Simulation summary

Cs4Au2HBr (space group P2/m) by r²SCAN+rVV10 → atomic volume 43.1 Å³/atom
Bi4 S7 Sn1 (space group #8) by r²SCAN+rVV10 → main component Vzz of the EFG tensor at Sn -2.62 ×10²¹ V/m², quadrupole asymmetry parameter for tin 0.12
SrO (space group P63/mmc) by DFT (r2SCAN) (remark: without LO-TO splitting) → top zone-centre optical mode 480 cm⁻¹; vs measured: SrO (Fm-3m): highest zone-centre phonon = 224.2 cm⁻¹ (TO mode)
C2 Nb4 Si1 (space group #63), V_Nb⁰ defect (4-fold site), 42-atom supercell, referenced to the pure elements by r²SCAN+SOC (remark: doubtful: it includes the strain energy of another functional's geometry) → E_f 4.29 eV
Ir1 La2 Mg4 Rh1 (space group #38) by DFT (r2SCAN) → 5d orbital population per La atom (occupied states) 2.6, DOS-weighted average of E − EF over occupied La 5d states -2.04 eV, 4f orbital population per La atom (occupied states) 0.2, DOS-weighted average of E − EF over occupied La 4f states -1.52 eV, 4d orbital population per Rh atom (occupied states) 8.7, DOS-weighted average of E − EF over occupied Rh 4d states -2.21 eV
Au7 Zn1 (space group #225) by DFT (r2SCAN) → ΔEf -0.05 eV atom⁻¹
Cu1 Ga1 Pt2 Sr1 (space group #119) by DFT (r2SCAN) → reflectance (λ = 450 nm) 50 %, reflectance (λ = 550 nm) 50 %, reflectance (λ = 633 nm) 50 %, reflectance (λ = 650 nm) 50 %
Mo4 Nb3 Ru1 (space group #123) by DFT (r2SCAN) → density of states within about 0.2 eV of the Fermi energy 0.911 states/eV per atom
P-6m2 WC(10-10) on Ibam Ba2ZnAs2(110) by r²SCAN+rVV10 (remark: this method failed a lab check: work of separation) → work per unit area to separate the interface into two free surfaces 0.93 J/m²
Ca2 F8 Si1 (space group #12), 300 K by DFT (r2SCAN) → median group velocity of heat-carrying phonons 3.1 km s⁻¹, median relaxation time of heat-carrying phonons 2.3 ps
Ag2 F8 Mn1 (space group #12) by r²SCAN+U → bulk modulus B0 48 GPa
Ga5 In1 P5 Sb1 (space group #156) by PET-OMat-S (machine-learned potential) → arithmetic mean of the Voigt and Reuss shear moduli 36.09 GPa, VRH Young's modulus 91.18 GPa, single-crystal elastic constant C11 110.4 GPa, single-crystal elastic constant C12 41.54 GPa, single-crystal elastic constant C13 34.11 GPa, single-crystal elastic constant C33 139.0 GPa